Simulation summary

DFT-r2SCAN run on PtSn4-type IrSn4, -1.2% isotropic strain within the (010) plane finished: computed energy band gap = 0.00 eV [measured: unstrained IrSn4 (I41/acd): band gap = 0 eV (a metal, no gap)]
DFT-r2SCAN run on VPd3 in P6_3/mmc, hexagonal finished: density of electronic states at εF = 0.72 per eV per atom
HSE06 + spin-orbit coupling run on Bi2Ge3Te6 in R3m, rhombohedral finished: σaa/τ at zero doping and T = 300 K = 11 ×10¹⁸ per Ω m s, σaa/τ at zero doping and T = 600 K = 19 ×10¹⁸ per Ω m s, σaa/τ at zero doping and T = 900 K = 27 ×10¹⁸ per Ω m s
mBJ run on hexagonal diamond Si in P63/mmc, +2.25% shear strain between [11-20] and [0001] (remark: doubtful) finished: electron effective mass = 0.30 m0 [measured: unstrained Si (Fd-3m): electron mass = 0.26 mₑ (a conductivity mass)]
DFT-r2SCAN run on SrPt2 in Fd-3m, cubic, (111) surface plane, outermost layer half a layer of Pt, subsurface Sr finished: Pt surface-atom displacement along the outward normal, referenced to the slab center = -0.15 Å
DFT-HSE06 run on KAsP2O7 in P-1 finished: computed minimum direct band gap = 6.48 eV, computed energy gap including spin-orbit interaction = 6.47 eV
DFT-r2SCAN run on Sr5Mg18Si13 in P-62m finished: modulus of rigidity (G) = 42.2 GPa, elastic modulus (E) = 101 GPa, Poisson ratio (ν) = 0.20, crystallographic density Dx = 2.62 g cm⁻³, bulk modulus B = 55.7 GPa, universal anisotropy factor AU = 0.08
RPBE run on Hf2ZrAs in P42/n, (110) surface finished: Ead of N using RPBE = -1.91 eV
DFT-r2SCAN run on Zr4PdPt3 in Pm, monoclinic finished: reflectivity at 450 nm = 44 %, reflectivity at 550 nm = 51 %, reflectivity at 633 nm = 52 %, reflectivity at 650 nm = 53 %
r2SCAN+rVV10 run on CdCoAl4O8 in F-43m, cubic finished: average volume per atom = 9.9 Å³ per atom
MS0 run on BeGePAs in Cc, monoclinic finished: computed largest eigenvalue gap in the neighborhood of the Fermi level = 1.236 eV, computed E_gap (HOMO-LUMO) = 1.236 eV
SG4 run on In2Ga2AsSb3 in Pmm2, orthorhombic, +2% isotropic strain within the (100) plane finished: lowest ω_opt(Γ) (< 0 if imaginary) = 36.71 cm⁻¹
DFT-r2SCAN run on K2Zr(IO3)6 in R-3, rhombohedral finished: r.m.s. amplitude of thermal vibration of K along the c-axis at T = 298 K = 0.149 Å, r.m.s. amplitude of thermal vibration of K transverse to the c-axis at T = 298 K = 0.150 Å, r.m.s. amplitude of thermal vibration of Zr along the c-axis at T = 298 K = 0.100 Å, r.m.s. amplitude of thermal vibration of Zr transverse to the c-axis at T = 298 K = 0.096 Å, r.m.s. amplitude of thermal vibration of I along the c-axis at T = 298 K = 0.102 Å, r.m.s. amplitude of thermal vibration of I transverse to the c-axis at T = 298 K = 0.101 Å
r2SCAN+U+rVV10 run on rokühnite (FeCl2·2H2O) finished: magnetic moment = 0.00 μB/atom [measured: saturation moment per atom = 0.4722 μB (in a saturating field, 4 K, static-field magnetization)]
PBEsol with ACBN0's U's run on wurtzite-stannite Li2CdGeS4, at the r²SCAN equilibrium geometry finished: computed energy band gap = 3.44 eV [measured: band gap = 3.15 eV]
DFT-r2SCAN run on NiAs2O in P21/m finished: occupation n_3d per Ni atom = 8.3, barycentre of the filled part of the Ni 3d band referenced to the Fermi energy = -2.55 eV, occupation n_4s per As atom = 1.8, barycentre of the filled part of the As 4s band referenced to the Fermi energy = -11.19 eV, occupation n_4p per As atom = 3.0, barycentre of the filled part of the As 4p band referenced to the Fermi energy = -3.76 eV
DFT-r2SCAN run on Cu2AgZn2 in P4/mbm, tetragonal finished: plasma frequency = 7.05 eV, r.m.s. Fermi speed = 10.2 ×10⁵ m/s, ρλ = 10.9 ×10⁻¹⁶ Ω m², min. plasma freq. = 6.75 eV, maximum plasma frequency = 7.61 eV, figure of merit ρλ along the optimal transport axis = 8.66 ×10⁻¹⁶ Ω m²
r2SCAN+rVV10 run on film of Pm-3m KNiF3(100) on Fd-3m Ge(100) finished: ideal work of separation = 0.746 J/m², d_min (film–substrate) = 2.00 Å, interfacial dipole = -0.425 eV
a thermal average over PBEsol's bands (fitted to HSE06's, with spin-orbit coupling) run on stannite CuZn2GaSe4 finished: valence-band conductivity effective mass based on HSE06 bands = 0.777 m0
r2SCAN + spin-orbit coupling run on Sr5Bi2O2 in P4/mmm, tetragonal, valence-band holes (remark: The undoped crystal's own electrons and holes change the coefficient by 10 μV/K or more up to 10¹⁸ per cm³ at 600 K and up to 10¹⁹ at 900 K, and the second set's often at heavier doping and lower temperature too. Those values hang on the gap, and on giving electrons and holes the same relaxation time. r2SCAN usually makes a gap too narrow. HSE06 gives these bands a gap of 0.63 eV) finished: Seebeck coefficient at 900 K and a carrier concentration of 1e+18 cm⁻³ = 137 uV/K, Seebeck coefficient at 900 K and a carrier concentration of 1e+19 cm⁻³ = 296 uV/K, Seebeck coefficient at 900 K and a carrier concentration of 1e+20 cm⁻³ = 156 uV/K
r2SCAN, from the Fermi surface run on Y3GaN2 in P63/mmc finished: mean plasma energy ħω_p = 3.68 eV
r2SCAN+rVV10 run on Fe(110) on ZrO2(001) (baddeleyite structure) (remark: this method failed a lab check: a work of adhesion's change between two substrates) finished: ideal work of separation = 1.86 J/m², adhesion energy Wad (capped at twice the metal's surface energy) = 1.86 J/m², Young–Dupré contact angle = 110 deg [measured: Fe on ZrO2: work of adhesion = 1.37 J/m² (liquid metal, in Ar + H2, sessile drop contact angle)]
G₀W₀@r2SCAN run on Ag4CdP12 in P2_1/c, monoclinic, start: r²SCAN finished: smallest direct energy gap from single-shot GW with r²SCAN orbitals and eigenvalues = 1.33 eV, r2SCAN-based G0W0 direct–fundamental gap difference = 0.15 eV
PBEsol+DMFT run on ZrRhSb in F-43m finished: computed energy band gap = 1.09 eV